{"formula": "BaZn(SeO₃)₂", "sg": "P2₁/m", "xc": "PBE", "computed energy gap [eV]": 3.88, "experiment": "BaZn(SeO3)2 (phase not stated): optical gap 3.8 eV (monoclinic)"}
{"formula": "NiMn6Cl14", "sg": "P-3", "xc": "r2SCAN+U+rVV10", "enthalpy of formation [eV per atom]": -1.53}
{"formula": "B1 strontium sulfide", "case": "+4.5% biaxial strain in the (111) plane", "xc": "PBEsol", "min. optical phonon freq. at Γ (imag. as negative) [cm-1]": 156.7, "average ε∞": 4.777, "directionally averaged lattice thermal conductivity κL at 300 K [W/m-K]": 7.088, "300 K lattice thermal conductivity (LTC) transverse to the c axis [W/m-K]": 6.793, "lattice thermal conductivity in the c direction at 300 K [W/m-K]": 7.678, "directionally averaged lattice thermal conductivity at 300 K without isotope scattering [W/m-K]": 7.123, "experiment": "unstrained SrS (rock-salt, Fm-3m): electronic permittivity 4.4"}
{"formula": "L12 Au3Pd", "sg": "Pm-3m", "xc": "PBEsol", "density ρ [g/cm³]": 17.73, "mean nearest-neighbour (NN) spacing [Å]": 2.848, "cell length a [Å]": 4.027, "mean distance between the palladium site and the 12 closest atoms [Å]": 2.848}
{"formula": "LiCuCl₂", "sg": "R3̄m", "case": "at 6 GPa", "xc": "r2SCAN", "cell length a [Å]": 3.510, "c-axis length [Å]": 16.91, "density ρ [g/cm³]": 3.904, "mean nearest-neighbour (NN) spacing [Å]": 2.465, "shortest Cl–X distance (X in the first shell) [Å]": 2.461, "longest Cl bond length in the first coordination shell [Å]": 2.475}
{"formula": "CsLuInF7", "sg": "P4mm", "xc": "r2SCAN", "enthalpy of formation [eV per atom]": -3.46}
{"formula": "IrSiSb", "sg": "P2₁3", "xc": "PBE", "enthalpy of formation [eV per atom]": -0.30}
{"formula": "D022 VPt₃", "case": "on the lattice of VAl3", "xc": "PBE", "magnetic moment [Bohr magnetons per atom]": 0.16, "experiment": "unstrained VPt3 (I4/mmm): saturation moment per atom 0.025 μB (4.2 K, high-field magnetization to 150 kOe)"}
{"formula": "RbIF₈", "sg": "Amm2", "xc": "r2SCAN", "density ρ [g/cm³]": 3.93, "E_compound − E_competing phases [meV/atom]": -62, "cohesive energy (E_coh) [eV per atom]": 2.69}
{"formula": "Cs5BiCrO3", "sg": "P21/m", "xc": "r2SCAN", "density ρ [g/cm³]": 4.30, "cohesive energy (E_coh) [eV per atom]": 3.13}
{"formula": "orthorhombic zinc chloride", "xc": "r2SCAN", "enthalpy of formation [eV per atom]": -1.38, "experiment": "formation enthalpy -415.1 kJ/mol (at 298 K)"}
{"formula": "CuAu-ordered copper gallium sulfide", "sg": "P4̄m2", "case": "carriers: electrons", "xc": "a thermal average over PBEsol's bands (fitted to HSE06's, with spin-orbit coupling)", "HSE06 conductivity effective mass of electrons [m_0]": 0.213}